Computed values

Q: What does r2SCAN+rVV10 give for Ac2 S5 Sr2 [Cmce]?
A: The computed direct gap E_g,dir with spin-orbit coupling included is 2.56 eV.

Experimentally, Sr3SbN (Pm-3m) has a band gap of 1.15 eV (powder, diffuse reflectance).
Q: What does r2SCAN+rVV10 give for antiperovskite Sr₃SbN [Pm3̄m]?
A: The computed direct gap E_g,dir with spin-orbit coupling included is 0.47 eV.

Q: What does DFT-r2SCAN give for K2 Mg1 O4 Pb1 [P2/m]?
A: The computed direct gap E_g,dir with spin-orbit coupling included is 2.25 eV.

Task: estimate the DFT-r2SCAN result for Cl4 La3 O4 Sb1 [Pmm2].
Answer: computed direct gap E_g,dir with spin-orbit coupling included 3.86 eV

Q: What does DFT-r2SCAN give for Ba2 N5 Nb1 W1 [Cmc2₁]?
A: The computed direct gap E_g,dir with spin-orbit coupling included is 2.32 eV.

Task: estimate the DFT-r2SCAN result for Bi1 K2 Mo1 O8 P1 [Ibca].
Answer: computed direct gap E_g,dir with spin-orbit coupling included 3.76 eV

Q: What does r2SCAN+rVV10 give for ThSn2F8 [C2/m]?
A: The computed direct gap E_g,dir with spin-orbit coupling included is 4.86 eV.

Task: estimate the DFT-r2SCAN result for Br2 Na1 O4 Sb3 [Amm2].
Answer: computed direct gap E_g,dir with spin-orbit coupling included 2.74 eV

Task: estimate the r2SCAN+rVV10 result for As6 Ce1 Sr3 Th2 [C2/m].
Answer: computed direct gap E_g,dir with spin-orbit coupling included 0.58 eV

Task: estimate the r2SCAN+rVV10 result for Ag1 La1 S1 Te1 [R3̄m].
Answer: computed direct gap E_g,dir with spin-orbit coupling included 1.93 eV

Task: estimate the DFT-r2SCAN result for K2ZnSnO4 [I-4].
Answer: computed direct gap E_g,dir with spin-orbit coupling included 2.35 eV

Q: What does r2SCAN+rVV10 give for Cl1 Se2 Th1 Tl1 [P2₁/m]?
A: The computed direct gap E_g,dir with spin-orbit coupling included is 2.54 eV.